Computed values

Formula, Symmetry, Functional, Remark, Result, lab value
BaCu(CO3)F2, P6_3/m, r2SCAN+rVV10, -, maximum magnetic moment on an individual atom 0.73 μ_B; μ_0M 0.12 T; energy advantage of parallel spin alignment over the best alternative arrangement 0.0 meV per magnetic atom, -
Co4O(PO4)2Cl, P-1, r2SCAN+U, -, maximum magnetic moment on an individual atom 2.79 μ_B; μ_0M 0.12 T; energy advantage of parallel spin alignment over the best alternative arrangement -53 meV per magnetic atom, -
Ba3Mn2RuO9, R3m, r2SCAN+U, -, maximum magnetic moment on an individual atom 2.54 μ_B, -
FeCr3S6, P-1, r2SCAN, -, maximum magnetic moment on an individual atom 3.46 μ_B; μ_0M 0.26 T; energy advantage of parallel spin alignment over the best alternative arrangement -109 meV per magnetic atom, -
CoBe4, P-3m1, r2SCAN, the magnetic order is undecided, maximum magnetic moment on an individual atom 1.75 μ_B; μ_0M 0.46 T; absolute spin polarisation at the Fermi level 46 %; energy advantage of parallel spin alignment over the best alternative arrangement 1 meV per magnetic atom, -
MgV2F6, P2, PBE, -, maximum magnetic moment on an individual atom 2.26 μ_B; μ_0M 0.32 T; energy advantage of parallel spin alignment over the best alternative arrangement -72 meV per magnetic atom, -
Ba2NiPdH5, I4mm, r2SCAN, -, maximum magnetic moment on an individual atom 0.15 μ_B; μ_0M 0.03 T; absolute spin polarisation at the Fermi level 32 %; energy advantage of parallel spin alignment over the best alternative arrangement 7 meV per magnetic atom, -
Zr2Fe3Sn, R-3m, PBE, -, maximum magnetic moment on an individual atom 1.88 μ_B; μ_0M 0.51 T; absolute spin polarisation at the Fermi level 10 %; energy advantage of parallel spin alignment over the best alternative arrangement 11 meV per magnetic atom, -
Ba2MnTeO6, Fm-3m, HSE06, -, maximum magnetic moment on an individual atom 4.25 μ_B; μ_0M 0.00 T; energy advantage of parallel spin alignment over the best alternative arrangement -23 meV per magnetic atom, "ordered moment = 4.34 μB (for Mn, 2.1 K, neutron powder diffraction)"
NaEu2Cu2P3, R-3m, PBE, -, maximum magnetic moment on an individual atom 6.45 μ_B; μ_0M 0.90 T; absolute spin polarisation at the Fermi level 83 %; energy advantage of parallel spin alignment over the best alternative arrangement 4 meV per magnetic atom, -
LiUSiO5, Cc, r2SCAN, -, maximum magnetic moment on an individual atom 0.89 μ_B; μ_0M 0.00 T; energy advantage of parallel spin alignment over the best alternative arrangement -4 meV per magnetic atom, -
Sc2Fe3As, P6_3/mmc, r2SCAN, the magnetic order is undecided, maximum magnetic moment on an individual atom 2.44 μ_B; μ_0M 0.00 T; absolute spin polarisation at the Fermi level 0.0 %; energy advantage of parallel spin alignment over the best alternative arrangement -3 meV per magnetic atom, -
NbVF6, R-3, r2SCAN+U+rVV10, -, maximum magnetic moment on an individual atom 2.20 μ_B; μ_0M 0.43 T; energy advantage of parallel spin alignment over the best alternative arrangement 3 meV per magnetic atom, -
tetragonal Heusler Rh2FeSn, -, PBE, -, maximum magnetic moment on an individual atom 3.16 μ_B; μ_0M 0.75 T; absolute spin polarisation at the Fermi level 49 %; energy advantage of parallel spin alignment over the best alternative arrangement 48 meV per magnetic atom, saturation moment per atom = 0.925 μB
Mn3RhAl4, P4/mmm, r2SCAN, the magnetic order is undecided, maximum magnetic moment on an individual atom 3.25 μ_B; μ_0M 0.27 T; absolute spin polarisation at the Fermi level 1 %; energy advantage of parallel spin alignment over the best alternative arrangement -45 meV per magnetic atom, -
Hf3HgN, Pm-3m, r2SCAN, -, maximum magnetic moment on an individual atom 0.03 μ_B; μ_0M 0.04 T; absolute spin polarisation at the Fermi level 3 %, -
Ba2TaMoO6, P4/mmm, r2SCAN, -, maximum magnetic moment on an individual atom 1.18 μ_B; μ_0M 0.00 T; absolute spin polarisation at the Fermi level 0.0 %; energy advantage of parallel spin alignment over the best alternative arrangement -385 meV per magnetic atom, -
PdMoF8, Ima2, r2SCAN+U, -, maximum magnetic moment on an individual atom 1.29 μ_B; μ_0M 0.00 T; energy advantage of parallel spin alignment over the best alternative arrangement -70 meV per magnetic atom, -
spinel cadmium chromite, Fd-3m, r2SCAN+rVV10, -, maximum magnetic moment on an individual atom 2.44 μ_B; μ_0M 0.00 T; energy advantage of parallel spin alignment over the best alternative arrangement -2 meV per magnetic atom, -
ThUB24, P4/mmm, r2SCAN, -, maximum magnetic moment on an individual atom 1.22 μ_B; μ_0M 0.00 T; absolute spin polarisation at the Fermi level 0.0 %; energy advantage of parallel spin alignment over the best alternative arrangement -54 meV per magnetic atom, -
NH4MoCl4, C2, r2SCAN+rVV10, -, maximum magnetic moment on an individual atom 1.67 μ_B; μ_0M 0.00 T, -
Y3Mg3Co4, Cmmm, r2SCAN, -, maximum magnetic moment on an individual atom 1.89 μ_B; μ_0M 0.37 T; absolute spin polarisation at the Fermi level 23 %; energy advantage of parallel spin alignment over the best alternative arrangement 2 meV per magnetic atom, -
MgNiTc2O6, R-3, r2SCAN+U, the magnetic order is undecided, maximum magnetic moment on an individual atom 1.65 μ_B; μ_0M 0.22 T; energy advantage of parallel spin alignment over the best alternative arrangement -150 meV per magnetic atom, -
Zr4CoGe, I422, r2SCAN, -, maximum magnetic moment on an individual atom 1.35 μ_B; μ_0M 0.00 T; absolute spin polarisation at the Fermi level 0.0 %; energy advantage of parallel spin alignment over the best alternative arrangement -58 meV per magnetic atom, -